First-principles data

delta′-NbN (space group P63/mmc), +1% biaxial strain in the (0001) plane by PET-MAD-S 1.6 (machine-learned potential) → volume 10.9 Å³/atom [expt.: unstrained NbN (P63/mmc): volume 10.55 Å³/atom (diffraction)]